Calculated properties

| compound | symmetry | theory | remark | enthalpy of formation [eV atom⁻¹] | expt. |
|---|---|---|---|---|---|
| hexagonal Ba4Ge3S9Cl2 | P63, no. 173 | vdW-DF-cx | - | -1.48 | - |
| tetragonal TlSe | I4/mcm | r²SCAN+rVV10 | - | -0.37 | formation enthalpy -61.1 kJ/mol (tetragonal, 298 K) |
| M'-type yttrium orthotantalate | - | DFT-r2SCAN | - | -3.60 | formation enthalpy -2067 kJ/mol (M' monoclinic, powder, 298 K, oxide melt solution calorimetry with literature oxide enthalpies) |
| trigonal RbAg2SbS4 | P3221, no. 154 | BEEF-vdW | it relaxed far from the starting structure | -0.43 | - |
| Ca2CdSO6 | R-3 | DFT-PBEsol | - | -1.90 | - |
| L12 LaPd3 | - | vdW-DF2 | - | -0.88 | - |
| rhombohedral Cu5Sn | R32, no. 155 | DFT-PBEsol | - | 0.01 | - |
| rhombohedral Si2S3 | R-3, no. 148 | r²SCAN+rVV10 | - | -0.65 | - |
| Sr2PbF8 | Cm | DFT-r2SCAN | - | -3.27 | - |
| half-Heusler ZrCoSb | - | rVV10 | - | -0.67 | - |
| D022 niobium trialuminide | - | BEEF-vdW, with its ensemble's spread | - | -0.44 | - |
| trigonal Ga3PSb2 | P3m1, no. 156 | DFT-HSE06 | - | -0.26 | - |
| monoclinic K2PbUSe4 | P2/m, no. 10 | r²SCAN+rVV10 | - | -1.38 | - |
| tetragonal Ta5W4Au | P4/mmm, no. 123 | DFT-r2SCAN | - | -0.07 | - |
| monoclinic NbV3Cu8 | C2/m, no. 12 | BEEF-vdW | - | 0.15 | - |
| triclinic V5W2Cr2 | P-1, no. 2 | DFT-r2SCAN | - | 0.02 | - |
| orthorhombic La2FeS4 | Pbam, no. 55 | r²SCAN+rVV10 | - | -1.84 | - |
| monoclinic AgRh3Cu6 | Pm, no. 6 | DFT-PBEsol | - | 0.12 | - |
| La2CuInS5 | Cmc21 | DFT-r2SCAN | - | -1.66 | - |
| orthorhombic TiCo2NiAl2 | Amm2, no. 38 | RPA@r²SCAN | - | -0.50 | - |
| tetragonal CuNi2O4 | I41/amd, no. 141 | DFT-r2SCAN | - | -1.01 | - |
| rhombohedral YZrN2 | R-3m, no. 166 | DFT-PBEsol | - | -1.93 | - |
| monoclinic RbBaCuCl4 | P21/m, no. 11 | r²SCAN+rVV10 | - | -2.12 | - |
| Nb4Mo3Ru | Pmmm | DFT-r2SCAN | - | -0.21 | - |